Calculated properties

1. triclinic C6H2Al2Cl2O4 (P-1): BEEF-vdW (remark: doubtful: it includes the strain energy of another functional's geometry) energy of formation -0.94 eV per atom
2. cubic Co2FeGa (Fm-3m): revTPSS energy of formation -0.29 eV per atom [observed: formation enthalpy = -103 kJ/mol, or -0.267 eV per atom (at 298 K, by direct synthesis calorimetry)]
3. LaNbO4 (I41/a), N on O's site, in the growth that favours it most: r2SCAN with HSE06 band edges (remark: further charges may be stable) formation energy with Fermi level in mid gap 1.77 eV
4. tetragonal Hf3Ni4Bi2Sb2 (I-42m): r²SCAN bulk modulus 114 GPa
5. rhombohedral Nd2Zn17 (R-3m): r²SCAN plasma energy 4.3 eV, root mean square Fermi speed 0.75 ×10⁶ m/s, coupling weighted logarithmic mean phonon energy 14 meV, coupling weighted root mean square phonon energy 16 meV, lambda times mean square phonon energy 67 meV², phonon energy below which half of lambda lies 14 meV
6. rhombohedral Ag2Ta4O11 (R-3c), H_i, chemical potential limit: equilibrium with host decomposition phases: r2SCAN with HSE06 band edges formation energy with Fermi level in mid gap 0.77 eV
7. rhombohedral Na4Cr3VO8 (R-3m): r2SCAN+U energy above hull 5 meV/atom, density 4.32 g/cm³
8. monoclinic C6Br6 (P2_1/c), -0.75% (100) biaxial strain: r2SCAN+D3(BJ) mean electron mass 0.63 electron masses
9. orthorhombic In2Ga3Sb5 (F222): MS0 density of states within about 0.4 eV of the Fermi level 0.411 states/eV per atom
10. tetragonal BaMgGa3 (I-4m2): r²SCAN volume 23.7 Å³ per atom
11. cubic PbWO3 (Pm-3m): HSE12 lowest optical phonon at the zone centre (negative if imaginary) 50.79 cm⁻¹
12. tetragonal Li2CaGeSe4 (I-42m): GGA-PBEsol density 4.083 g/cm³, mean distance to the nearest neighbour 2.504 Å, lattice constant a 6.886 Å, lattice constant c 7.589 Å, mean distance from the Ca site to its 8 nearest neighbours 3.173 Å
13. CaCuBi (P63/mmc), electrons: r2SCAN + spin-orbit coupling (remark: The undoped crystal's own electrons and holes change the coefficient by 10 μV/K or more up to 10²⁰ per cm³ at 300 K, up to 10²¹ at 600 K and up to 10²¹ at 900 K, and the second set's often at heavier doping and lower temperature too. Those values hang on the overlap, and on giving electrons and holes the same relaxation time. r2SCAN can close a real gap) Seebeck coefficient at 600 K (doping 1e+18 per cm³) -51 μV/K, Seebeck coefficient at 600 K (doping 1e+19 per cm³) -54 μV/K, Seebeck coefficient at 600 K (doping 1e+20 per cm³) -71 μV/K, Seebeck coefficient at 600 K (doping 1e+21 per cm³) -83 μV/K
14. tetragonal CsNaPdH2 (I4mm), +1.5% (001) biaxial strain: r²SCAN lowest optical phonon at the zone centre (negative if imaginary) -33.46 cm⁻¹
15. zinc-blende ZnSe, interstitial Li (Li_i) diffusion, charge state +1: r²SCAN (remark: this method missed its lab check) migration barrier (in all three dimensions) 0.48 eV
16. Pt3S2Te2Se2, sheet, +1% biaxial strain in its plane: r²SCAN calculated smallest direct gap 1.161 eV